DFT results

Rb₄AuI₂Cl (space group P2/m)
functional: HISS
theoretical widest band gap in the vicinity of the Fermi level: 3.935 eV
theoretical E_gap (HOMO-LUMO): 3.935 eV

BaH₂O₇Br₂ (space group C2/c), neutral interstitial O, 24-atom cell
functional: AM05
theoretical widest band gap in the vicinity of the Fermi level: 3.762 eV
theoretical E_gap (HOMO-LUMO): 3.762 eV

yttrium fluoroselenide (space group P6₃/mmc), substitutional P on the Se site, 1 in 8
functional: BLYP
remark: doubtful: the cells may be in different spin or electronic states, so their differences needn't come from the stated change
theoretical widest band gap in the vicinity of the Fermi level: 1.520 eV

zinc-blende titanium monocarbide (space group F-43m)
functional: HSEsol
theoretical widest band gap in the vicinity of the Fermi level: 1.100 eV
theoretical E_gap (HOMO-LUMO): 1.100 eV

Rb₂Cu₂HfTe₄ (space group C222), substitutional Sb on the Te site, 1 in 16
functional: HSE06
theoretical widest band gap in the vicinity of the Fermi level: 1.074 eV
theoretical E_gap (HOMO-LUMO): 0.732 eV
net spin magnetic moment per cell: 1 μ_B
largest atomic spin magnetic moment: 0.262 μ_B

Th3P4-type hafnium(IV) nitride, substitutional Mn on the Hf site, 1 in 12
functional: HSE06
remark: doubtful: the moment doesn't fit the electron count, so bands are partly filled on this k-mesh
theoretical widest band gap in the vicinity of the Fermi level: 0.684 eV
theoretical E_gap (HOMO-LUMO): 0.000 eV
net spin magnetic moment per cell: 3.75 μ_B
largest atomic spin magnetic moment: 3.627 μ_B
measured: undoped Hf3N4 (I-43d): band gap = 2.05 eV (soft X-ray absorption and emission spectroscopy)

Rb₃AlF₆ (space group I4/m), neutral interstitial Cu atom, 30-atom cell
functional: PBEsol
remark: doubtful: the moment doesn't fit the electron count, so bands are partly filled on this k-mesh
theoretical widest band gap in the vicinity of the Fermi level: 1.208 eV
theoretical E_gap (HOMO-LUMO): 0.000 eV

Pb₇SeTe₆ (space group I4/mmm), neutral Te vacancy (site 3 of 3), 28-atom cell
functional: M05
theoretical widest band gap in the vicinity of the Fermi level: 1.339 eV
theoretical E_gap (HOMO-LUMO): 1.339 eV

ordered Cd₀.₇₅Hg₀.₂₅S₀.₇₅Se₀.₂₅ (space group Amm2)
functional: HSE06
theoretical widest band gap in the vicinity of the Fermi level: 1.344 eV
theoretical E_gap (HOMO-LUMO): 1.344 eV

TiSnS₃Se, neutral Sn vacancy in a sheet, 36-atom cell
functional: HSE06
theoretical widest band gap in the vicinity of the Fermi level: 0.798 eV
theoretical E_gap (HOMO-LUMO): 0.798 eV

ordered Ba₂AsCl₀.₅I₀.₅ (space group P2/m), neutral interstitial As, 32-atom cell
functional: DD-r2SCANH
remark: doubtful
theoretical widest band gap in the vicinity of the Fermi level: 1.408 eV

In2Ga6P7As (space group Cm), neutral In vacancy (next to 4 P), 32-atom cell
functional: r²SCAN
theoretical widest band gap in the vicinity of the Fermi level: 1.184 eV
theoretical E_gap (HOMO-LUMO): 0.000 eV

ordered Sr₀.₅Ca₀.₅SnTe₂ (space group P2/m), neutral Sn vacancy (site 1 of 2), 32-atom cell
functional: LDA
theoretical widest band gap in the vicinity of the Fermi level: 1.335 eV
theoretical E_gap (HOMO-LUMO): 0.000 eV

ordered Sc₀.₂₅Ga₀.₅Al₀.₂₅N (space group Amm2), substitutional P on the N site (next to 1 Al, 2 Ga and 1 Sc), 1 in 16
functional: HSE06
theoretical widest band gap in the vicinity of the Fermi level: 2.856 eV
theoretical E_gap (HOMO-LUMO): 2.856 eV

BiTeO₄ (space group C2)
functional: HSE03
theoretical widest band gap in the vicinity of the Fermi level: 3.262 eV
theoretical E_gap (HOMO-LUMO): 3.262 eV

InGa₅PAs₅ (space group Pm), neutral interstitial F atom, 24-atom cell
functional: HSE06
theoretical widest band gap in the vicinity of the Fermi level: 1.262 eV
theoretical E_gap (HOMO-LUMO): 0.000 eV

ferroelectric LiNbO3 (space group R3c)
functional: PBEsol
theoretical widest band gap in the vicinity of the Fermi level: 3.465 eV
theoretical E_gap (HOMO-LUMO): 3.465 eV
measured: optical gap = 3.9 eV (single crystal)

ordered Mg₀.₅Hg₀.₅S (space group Pmc2₁)
functional: PBEsol
theoretical widest band gap in the vicinity of the Fermi level: 1.194 eV
theoretical E_gap (HOMO-LUMO): 1.194 eV

Rb2Cu2TiS4 (space group P42/mcm), Zr substituting for Ti, 1 in 4
functional: HSE06
theoretical widest band gap in the vicinity of the Fermi level: 2.763 eV
theoretical E_gap (HOMO-LUMO): 2.763 eV
measured: undoped Rb2Cu2TiS4 (P42/mcm): band gap = 2.19 eV (optical absorption)

MgCd₂Zn₃Te₆ (space group Pmm2)
functional: HSE06
theoretical widest band gap in the vicinity of the Fermi level: 1.999 eV
theoretical E_gap (HOMO-LUMO): 1.999 eV

HfSn₃S₈ (space group Pm)
functional: DD-PBE0
theoretical widest band gap in the vicinity of the Fermi level: 1.110 eV
theoretical E_gap (HOMO-LUMO): 1.110 eV

ordered Cd₀.₅Zn₀.₅S (space group P3m1), neutral Zn vacancy (site 1 of 3), 36-atom cell
functional: HSE06
remark: doubtful: the moment doesn't fit the electron count, so bands are partly filled on this k-mesh
theoretical widest band gap in the vicinity of the Fermi level: 2.023 eV
theoretical E_gap (HOMO-LUMO): 0.000 eV
net spin magnetic moment per cell: 1 μ_B
largest atomic spin magnetic moment: 0.230 μ_B

WO3 (space group Pm-3m), Mn substituting for W, 1 in 8
functional: HSE06
remark: doubtful: the moment doesn't fit the electron count, so bands are partly filled on this k-mesh
theoretical widest band gap in the vicinity of the Fermi level: 0.941 eV
theoretical E_gap (HOMO-LUMO): 0.000 eV
net spin magnetic moment per cell: 3.5 μ_B
largest atomic spin magnetic moment: 2.751 μ_B
measured: undoped WO3 (phase not stated): band gap = 2.8 eV (indirect, approximate)

ordered Hg₀.₂₅Zn₀.₇₅S (space group Pm), substitutional Te on the S site (site 5 of 8), 1 in 16
functional: PBEsol
theoretical widest band gap in the vicinity of the Fermi level: 0.703 eV
theoretical E_gap (HOMO-LUMO): 0.703 eV